crystal  symmetry  case  method  remark  total magnetic moment per atom [μB/atom]  observed
Ni$_7$UO$_2$(BO$_4$)$_2$(BO$_3$)$_2$  No. 58  -  r2SCAN+U  -  0.00  -
HfTiVSe$_6$  No. 8  -3% uniaxial strain parallel to [010]  BEEF-vdW  -  0.14  -
AmOI  -  sheet  WC  -  2.00  -
Tm2CdIn5  P4/mmm  -  r²SCAN  4f moments left out  0.00  -
MgPd$_2$F$_8$  No. 12  -  r²SCAN  -  0.00  -
Ba$_2$MoN$_3$  No. 64  -  r²SCAN  -  0.00  -
Mg6Rh5Au  Cmmm  -  r²SCAN  -  0.00  -
Tl$_3$Y$_2$PuTe$_6$  No. 12  -  r2SCAN+rVV10  -  0.00  -
Co$_3$RhPt$_{12}$  No. 123  -  r²SCAN  -  0.71  -
Li$_6$FeO$_4$  No. 137  -  r2SCAN+U  -  0.36  -
A15 Fe  -  -  HSE  -  2.97  Fe (bcc, Im-3m): saturation moment per atom 2.2 μB
K$_3$NaCr$_2$Br$_9$  No. 164  -  r2SCAN+U+rVV10  -  0.47  -
Nb3Te2  I4/mmm  -  r²SCAN  -  0.00  -
Cs$_2$Mg$_3$SnP$_4$  No. 8  -  r²SCAN  -  0.00  -
FeCo$_2$Pt  No. 99  (110) surface, slab thickness = 7.4 Å  HSE  -  1.89  -
Mg$_6$ThO$_8$  No. 129  -  r2SCAN+U  -  0.00  -
RuOs2  Cmcm  -  r²SCAN  -  0.00  -
Zr$_6$PtZn$_5$  No. 71  -  r²SCAN  -  0.05  -
Mg$_2$Fe$_2$Tc$_2$O$_9$  No. 165  -  HSE  -  0.00  -
Li$_3$Ce$_3$PuSe$_8$  No. 166  -  r2SCAN+rVV10  -  0.47  -
Ni$_8$In$_2$Bi  No. 123  -  r²SCAN  -  0.00  -
Ba$_2$Rh$_4$Sb$_3$As  No. 115  -  r²SCAN  -  0.07  -
Sr$_8$In$_2$Si  No. 71  -  r²SCAN  -  0.17  -
NdCuGe  No. 109  -  r²SCAN  4f moments left out; the magnetic order is undecided  0.07  -